{"formula": "TiWTaAl", "sg": "No. 216", "case": "same cell size and shape as TiWMoAl", "xc": "DFT (PBE)", "lowest optical phonon at the zone centre (negative if imaginary) [cm⁻¹]": 144.2}
{"formula": "Cs2TaVN4", "sg": "No. 82", "xc": "DFT-LDA", "density [g/cm³]": 6.14}
{"formula": "NaTlO2", "sg": "No. 166", "case": "-3% biaxial strain parallel to (0001), zero out-of-plane strain", "xc": "GLLB-SC", "calculated band gap [eV]": 2.29}
{"formula": "NaAgO", "sg": "No. 139", "xc": "r2SCAN+rVV10", "density [g/cm³]": 4.86, "energy above competing phases [meV/atom]": -16, "cohesive energy [eV/atom]": 3.28}
{"formula": "CsRbCd2F6", "sg": "Fm-3m", "case": "-1% uniaxial strain along [111]", "xc": "HSE06@PBE", "calculated smallest direct gap [eV]": 5.101}
{"formula": "LuAgSe2", "sg": "I41md", "xc": "r2SCAN+rVV10", "density [g/cm³]": 7.83, "energy above competing phases [meV/atom]": 33, "cohesive energy [eV/atom]": 4.60, "expt.": "LuAgSe2 (orthorhombic, AgErSe2 type, P212121): density 7.64 g/cm³ (X-ray density)"}
{"formula": "D022-TiGa3", "xc": "r2SCAN+rVV10", "net moment [μB/atom]": 0.00}
{"formula": "RaPdAs2", "sg": "No. 63", "xc": "PBEsol with the coupling to phonons", "Sommerfeld coefficient γ [mJ/(mol K²)]": 4.12}
{"formula": "(100)-oriented KLaTiO4 surface", "sg": "No. 129", "case": "slab thickness = 3.8 Å", "xc": "HSE06 hybrid DFT", "calculated band gap [eV]": 4.90, "expt.": "bulk KLaTiO4 (P4/nmm): band gap 4.09 eV (powder)"}
{"formula": "inverse perovskite La3InN", "xc": "r2SCAN meta-GGA", "density of states within about 0.2 eV of the Fermi level [states/eV per atom]": 0.430, "Drude plasma energy (mean over directions) [eV]": 3.049, "resistivity times mean free path, ρλ (mean over directions) [10⁻¹⁶ Ω m²]": 25.17}
{"formula": "delafossite PdCoO2", "sg": "R-3m", "case": "(11-20) surface, 5.6 Å film", "xc": "DFT-LDA", "work function [eV]": 5.15, "expt.": "PdCoO2 (R-3m): work function 7.8 eV (single crystal, (0001) face, scanning tunnelling microscopy)"}
{"formula": "L10 PtZn", "case": "at p = 7.5 GPa", "xc": "DFT (PBEsol)", "change in volume [%]": -3.341}
{"formula": "wurtzite InN", "sg": "P63mc", "case": "+2.4% uniaxial strain along [11-20]", "xc": "PET-MAD-S 1.6 (machine-learned potential)", "energy relative to the unstrained cell [meV/atom]": 4.026, "uniaxial stress, positive in tension [GPa]": 3.504}
{"formula": "Cs2AgGaF6", "sg": "No. 166", "xc": "HSE06 hybrid DFT", "calculated band gap [eV]": 4.94}
{"formula": "HgBe3S2Se2", "sg": "No. 25", "case": "biaxially strained by +2% in the (010) plane", "xc": "DFT (PBEsol)", "remark": "doubtful", "hole mass (harmonic mean over directions) [m_e]": 0.643}
{"formula": "Ga4Sb3As", "sg": "No. 215", "xc": "DFT (PBEsol)", "calculated band gap [eV]": 0.00, "expt.": "GaAs0.25Sb0.75 (alloy, F-43m): band gap 0.68 eV (polycrystal, 300 K, optical)"}
{"formula": "Rb2PbF6", "sg": "No. 63", "xc": "HSE06 hybrid DFT", "calculated band gap [eV]": 4.49}
{"formula": "Tl3PS4", "sg": "P63", "xc": "r2SCAN meta-GGA", "energy of formation [eV/atom]": -0.51}
{"formula": "BaSrCeFeO6", "sg": "No. 119", "xc": "r2SCAN meta-GGA", "energy of formation [eV/atom]": -2.78}
{"formula": "ThCr2Si2-type BaPd2As2", "sg": "I4/mmm", "xc": "r2SCAN meta-GGA", "energy of formation [eV/atom]": -0.83}
{"formula": "CsTl2I4", "sg": "No. 139", "xc": "r2SCAN+rVV10", "density [g/cm³]": 5.43, "energy above competing phases [meV/atom]": 35, "cohesive energy [eV/atom]": 2.52}
{"formula": "Li3Au", "sg": "Fm-3m", "case": "+3% uniaxial strain along [001], other dimensions held", "xc": "r2SCAN meta-GGA", "density of states within about 0.2 eV of the Fermi level [states/eV per atom]": 0.304, "mean Fermi velocity [10⁵ m/s]": 7.850, "Drude plasma energy (mean over directions) [eV]": 6.000, "Drude plasma energy (in the basal plane) [eV]": 5.989, "Drude plasma energy (along c) [eV]": 6.021, "energy relative to the unstrained cell [meV/atom]": 1.670}
{"formula": "ScPdSn", "sg": "No. 216", "xc": "DFT (PBEsol)", "density [g/cm³]": 7.10, "states at Fermi level [per eV per atom]": 0.99}
{"formula": "MgNiO3", "sg": "No. 148", "xc": "r2SCAN meta-GGA", "volume [Å³/atom]": 9.3}